Calculated properties

crystal & space group & system & theory & remark & result & measured \\
\hline
CaLaMg4Pt2 & Amm2 & - & r2SCAN & - & states at the Fermi level 0.59 per eV per atom & - \\
SrCu2GeS4 & I-42m & - & HSE06 & - & calculated least direct gap 1.97 eV; calculated band gap with spin-orbit coupling 1.97 eV & SrCu2GeS4 (trigonal): band gap 2.8 eV \\
ScSb/Ge (111) interface & - & - & r2SCAN & - & interface energy 0.24 J/m² & - \\
NaMnF3 & R3c & - & r2SCAN+U shifted to the HSE06 gap & - & onset of direct absorption at 1 per μm 5.96 eV; calculated onset above band gap 0.87 eV; onset of direct absorption at 10 per μm 7.03 eV; direct absorption at 589 nm 0.00 per μm; efficiency of an ideal solar cell 0.5 μm thick by direct absorption 0.0 % & - \\
CaMn2O5 & Pmmn & [001] axis strained uniaxially by +2% & SevenNet-0 (machine-learned potential) & - & energy relative to the unstrained cell 1.359 meV/atom; uniaxial stress, positive in tension 1.865 GPa & - \\
hcp Ho & P63/mmc & - & LAK & - & bulk modulus 46 GPa & bulk modulus 40.2 GPa (hcp, 300 K) \\
a-Zr20.2La17.2O55.8N6.9 & - & - & r2SCAN+rVV10 & a learned potential made the glass & electronic dielectric constant 4.80; static dielectric constant 27.2 & - \\
Rb2Te5 & C2/m & - & HSE06 + SOC & - & undoped Seebeck coefficient with scattering by density of states (600 K) 344 μV/K; undoped Seebeck coefficient with scattering by density of states (900 K) 164 μV/K & - \\
Ra2MgF6 & I4/mmm & - & r2SCAN & - & electron density of states mass 0.42 m_e; effective density of conduction states at 300 K 6.9e+18 per cm³; distance to the next conduction band 0.71 eV; hole mass 4.4 m_e; hole density of states mass 18 m_e; effective density of valence states at 300 K 2e+21 per cm³ & - \\
Ga2SiS & I-42d & - & r2SCAN & signs depend on the cell's orientation & second-harmonic coefficient (d14) -71.2 pm/V & - \\
β-SnB4O7 & - & - & r2SCAN & - & energy above hull 0.0 meV/atom; cohesive energy 6.36 eV/atom; density 4.44 g/cm³; formation energy with spin-orbit coupling -2.364 eV/atom & density 4.44 g/cm³ (β, calculated from X-ray cell) \\
Sr2AuAs & Fm-3m & p-type carriers & r2SCAN + SOC & The undoped crystal's own electrons and holes change the coefficient by 10 μV/K or more up to 10¹⁸ per cm³ at 600 K and up to 10¹⁹ at 900 K, and the second set's often at heavier doping and lower temperature too. Those values hang on the gap, and on giving electrons and holes the same relaxation time. r2SCAN usually makes a gap too narrow. HSE06 gives these bands a gap of 0.72 eV & Seebeck coefficient at 300 K (doping 1e+18 per cm³) 465 μV/K; Seebeck coefficient at 300 K (doping 1e+19 per cm³) 271 μV/K; Seebeck coefficient at 300 K (doping 1e+20 per cm³) 111 μV/K; Seebeck coefficient at 300 K (doping 1e+21 per cm³) 59 μV/K & - \\
Y2W2O9 & P21/c & - & r2SCAN & - & elastic constant (C44) 23.9 GPa; elastic constant (C55) 85.9 GPa; elastic constant (C66) 79.5 GPa; elastic constant (C15) -33.6 GPa; elastic constant (C25) -3.3 GPa; elastic constant (C35) 24.6 GPa & - \\
BaCaAg2Zn2 & P-3m1 & - & r2SCAN+SOC & - & formation energy -0.27 eV/atom & - \\
CoSn & P213 & - & r2SCAN+DMFT at 600 K with a fixed double counting, paramagnetic & - & paramagnet's gap by DMFT 0.0 eV & CoSn (P6/mmm): band gap 0 eV (metallic, no gap) \\
BaPd3P2 & C2/m & - & r2SCANh & - & formation energy -0.82 eV/atom & - \\